Computed values

Calculations on tetragonal MnThSi (space group P4/nmm) with r2SCAN yield an energy relative to the most stable decomposition products of -6 meV/atom and a Fermi-level density of states of 0.43 per eV per atom.

With r2SCAN, from the Fermi surface, we obtain for trigonal Nb3KS6 (space group P-3m1) a direction-averaged plasma frequency of 2.11 eV.

Calculations on monoclinic MoZrBr2Cl6 (space group P2) with r2SCAN+U+rVV10 yield a crystal density of 3.35 g/cm3.

With r2SCAN, we obtain for marinite Li2FeS2O8 a crystal density of 2.86 g/cm3, an energy relative to the most stable decomposition products of 13 meV/atom and an atomization energy per atom of 4.58 eV per atom.

With r2SCAN, we obtain for monoclinic MoKO2N (space group Cm) a crystal density of 4.09 g/cm3 and an atomization energy per atom of 5.01 eV per atom.

Calculations on orthorhombic BiAgSe2 (space group Fdd2) with HSE06 yield a calculated energy gap of 0.78 eV. In the lab, BiAgSe2 (P-3m1) shows a band gap of 0.6 eV (at an unstated temperature).

With r2SCAN+rVV10, we obtain for the trigonal AlCaGeH (0001) surface (space group P3m1) a surface energy of 0.90 J/m2.

Calculations on AsBrCl4 (space group F-43m) with rev-vdW-DF2 (remark: the magnetic order is undecided) yield a largest atomic magnetic moment of 0.57 μ_B, a saturation magnetisation μ_0M_s of 0.03 T, an absolute spin polarisation at the Fermi level of 84 % and an E(lowest non-FM order) − E(FM) of 4.5 meV per magnetic atom.

Calculations on monoclinic BiOI (space group C2/m) (gap: HSE06, wavelength: 589, thickness: 500) with r2SCAN+D4 yield a calculated Kane energy at the minimum direct band gap of 0.00 eV.

Calculations on tetragonal CuPdLa2Ge6 (space group P4mm) with PBEsol yield a crystal density of 7.55 g/cm3 and a Fermi-level density of states of 0.28 per eV per atom.

With r2SCAN, we obtain for tetragonal InRh2Pa2 (space group P4/mbm) a V/N of 21.1 Å³/atom.

Calculations on hexagonal Sn2InAu2 (space group P63mc) with r2SCAN yield a total magnetic moment per atom of 0.00 μB/atom.

With LDA, we obtain for tetragonal AlCuTi (space group I4mm) a formation energy from the elements of -0.31 eV per atom.

Calculations on trigonal Cu2RhIr (space group P3m1) with PBEsol yield a lowest zone-center optical phonon frequency (negative if imaginary) of 81.58 cm^-1, a basal-plane resistivity due to electron-phonon scattering at 300 K of 11.98 micro-ohm cm, a c-axis electron-phonon resistivity at 300 K of 12.84 micro-ohm cm, an e-ph coupling constant of 0.313 and a mean free path of electrons at 300 K of 6.927 nm.

Calculations on MgIn2 (space group I41/amd) with r2SCAN yield a hyperbolic bandwidth of 0.00 eV, a metric chroma (C*) of 0.00, a L* colour parameter of 96, a redness (a*) of 0.00, a CIE 1976 colour parameter b* of 0.00 and a minimum principal-axis plasma energy ħω_p,min of 7.07 eV.

Calculations on hexagonal ZnMgO2 (space group P-6m2) (-1% isotropic strain within the (0001) plane) with GW (G₀W₀@PBE) yield a calculated energy gap of 3.13 eV. When Mg0.5Zn0.5O (alloy) is measured, the band gap is 4.5 eV (film).